First-principles data

MoAl in #221 by PET-OMat-S (machine-learned potential) (remark: without LO-TO splitting) => highest Γ-point phonon frequency 314 1/cm
SrPdP in #194 by r2SCAN (remark: without LO-TO splitting) => highest Γ-point phonon frequency 301 1/cm
Ca2IrRhN2 in #47, on the lattice of Sr2IrRhN2 by r2SCAN (remark: without LO-TO splitting) => highest Γ-point phonon frequency 842 1/cm
Ba2BiTaO6 in #12 by r2SCAN (remark: without LO-TO splitting) => highest Γ-point phonon frequency 774 1/cm
scheelite zirconium orthogermanate, +0.75% biaxial strain in the (001) plane by PET-MAD-S 1.6 (machine-learned potential) (remark: without LO-TO splitting) => highest Γ-point phonon frequency 772 1/cm [measured: unstrained ZrGeO4 (I41/a): highest zone-centre phonon 802 cm⁻¹ (powder, Raman spectroscopy)]
MnPt5Sb in P4/mmm by MACE-MPA-0 (machine-learned potential) (remark: without LO-TO splitting) => highest Γ-point phonon frequency 203 1/cm
CaAu2GeS2Se2 in #5 by r2SCAN (remark: without LO-TO splitting) => highest Γ-point phonon frequency 360 1/cm
Cu3POSe3 in #8 by SevenNet-0 (machine-learned potential) (remark: without LO-TO splitting) => highest Γ-point phonon frequency 790 1/cm
Se in Cmcm by LDA (remark: without LO-TO splitting) => highest Γ-point phonon frequency 369 1/cm [measured: Se (P3221): highest zone-centre phonon 237 cm⁻¹ (Raman-active A1 mode)]
ScZr2ZnCu2Al3 in #38 by PBEsol (remark: without LO-TO splitting) => highest Γ-point phonon frequency 326 1/cm
AgPSe2 in #19 by r2SCAN+rVV10 (remark: without LO-TO splitting) => highest Γ-point phonon frequency 381 1/cm
In3AlP2As2 in #38, +1.5% uniaxial strain along [001], other dimensions held by r2SCAN (remark: without LO-TO splitting) => highest Γ-point phonon frequency 355 1/cm
Sr2BiMnS5 in Cmc21 by r2SCAN (remark: without LO-TO splitting) => highest Γ-point phonon frequency 367 1/cm
BaCuSnSe3 in #11 by r2SCAN+rVV10 (remark: has imaginary modes; without LO-TO splitting) => highest Γ-point phonon frequency 194 1/cm
PtAgCu2Al6 in #156 by PET-OMat-S (machine-learned potential) (remark: without LO-TO splitting) => highest Γ-point phonon frequency 346 1/cm
Tl2HfCl4Br2 in #12 by PET-OMat-S (machine-learned potential) (remark: without LO-TO splitting) => highest Γ-point phonon frequency 299 1/cm
TlInSeCl6 in #82 by PBEsol (remark: without LO-TO splitting) => highest Γ-point phonon frequency 290 1/cm
Ca4MgTe5 in #71, +2% biaxial strain in the (001) plane, other dimensions held by PBEsol (remark: without LO-TO splitting) => highest Γ-point phonon frequency 207 1/cm
PbCd3TeSSe2 in #8, on the lattice of PbZn3TeSSe2 by PBEsol (remark: without LO-TO splitting) => highest Γ-point phonon frequency 299 1/cm
CoNiAgIr in #25, -0.5% uniaxial strain along [010] by PBEsol (remark: without LO-TO splitting) => highest Γ-point phonon frequency 263 1/cm
GaPO3S in P1 by r2SCAN (remark: without LO-TO splitting) => highest Γ-point phonon frequency 1060 1/cm
AuAsTe4 in #12, +1.5% uniaxial strain along [100], other dimensions held by MACE-MPA-0 (machine-learned potential) (remark: without LO-TO splitting) => highest Γ-point phonon frequency 138 1/cm
β-K2SO4-type dipotassium selenate by r2SCAN (remark: has imaginary modes; without LO-TO splitting) => highest Γ-point phonon frequency 904 1/cm
AgAlGe in #216 by LDA (remark: without LO-TO splitting) => highest Γ-point phonon frequency 229 1/cm
Ag2Mo3Te3O16 in #5 by r2SCAN (remark: has imaginary modes; without LO-TO splitting) => highest Γ-point phonon frequency 935 1/cm
In4Se3S in #160, +2% biaxial strain in the (0001) plane by rVV10 (remark: without LO-TO splitting) => highest Γ-point phonon frequency 233 1/cm
AgCr2Te4 in #227 by r2SCAN+rVV10 (remark: without LO-TO splitting) => highest Γ-point phonon frequency 243 1/cm
1T-TiS2 in P-3m1, -2% uniaxial strain along [11-20] by GFN1-xTB (tight binding) (remark: doubtful: it relaxed to a cell whose proportions differ from the given one's by over 8%; without LO-TO splitting) => highest Γ-point phonon frequency 314 1/cm
Ca3BiN in #194 by r2SCAN+rVV10 (remark: without LO-TO splitting) => highest Γ-point phonon frequency 608 1/cm
beta-barium metaborate, -1% uniaxial strain along [0001] by r2SCAN (remark: without LO-TO splitting) => highest Γ-point phonon frequency 1550 1/cm
LaB2O4Cl in #2 by r2SCAN (remark: without LO-TO splitting) => highest Γ-point phonon frequency 1462 1/cm
Cs2GeCl5Br in #107, +1.6% uniaxial strain along [110], other dimensions held by HSE06 (remark: without LO-TO splitting) => highest Γ-point phonon frequency 306 1/cm